First-principles data

compound, symmetry, method, critical temperature within the anisotropic Migdal–Eliashberg formalism [K], experimental value
La-Mg compound LaMg2, P63/mmc, anisotropic Eliashberg theory in PBEsol, 5.8, "LaMg2 (C15, Fd-3m): superconducting temperature = 1.05 K"
orthorhombic OsB2, Pmmn, anisotropic Eliashberg theory in PBEsol, 1.1, "superconducting temperature = 2.1 K (by heat capacity, on a single crystal)"
Ra2ZnSi, P63/mmc, anisotropic Eliashberg theory in PBEsol, 0.0, -
copper aluminum silicide CuAlSi, F-43m, anisotropic Eliashberg theory in PBEsol, 0.0, -
lithium platinum hydride LiPtH2, P4/mmm, anisotropic Eliashberg theory in PBEsol, 7.1, -
aluminum hafnium nitride AlHf3N2, P63/mmc, anisotropic Eliashberg theory in PBEsol, 0.4, -
Hf3Te2, I4/mmm, anisotropic Eliashberg theory in PBEsol, 0.1, -
Y-Sn compound YSn2, Cmmm, anisotropic Eliashberg theory in PBEsol, 0.3, -
ThPt2, I4/mmm, anisotropic Eliashberg theory in PBEsol, 0.0, -
ScS (scandium monosulfide), P63/mmc, anisotropic Eliashberg theory in PBEsol, 0.1, "ScS (Fm-3m): superconducting temperature = 4.8 K (by specific heat, on a polycrystal)"
barium copper sulfide BaCuS2, P4/nmm, anisotropic Eliashberg theory in PBEsol, 0.1, -
Na4HgTlSb, R3m, anisotropic Eliashberg theory in PBEsol, 0.9, -
actinium copper selenide Ac2Cu2Se, R-3m, anisotropic Eliashberg theory in PBEsol, 0.2, -
Na-Au-In compound NaAuIn2, Cmcm, anisotropic Eliashberg theory in PBEsol, 0.0, -
Heusler ScAu2In, -, anisotropic Eliashberg theory in PBEsol, 1.3, "ScAu2In (CsCl type, Pm-3m): superconducting temperature = 3.02 K"
CaRhH3, Pm-3m, anisotropic Eliashberg theory in PBEsol, 0.0, -
La-Ir-Zn compound LaIr3Zn2, P6/mmm, anisotropic Eliashberg theory in PBEsol, 8.1, -
calcium lanthanum rhodium phosphide CaLaRh2P2, Imm2, anisotropic Eliashberg theory in PBEsol, 7.1, -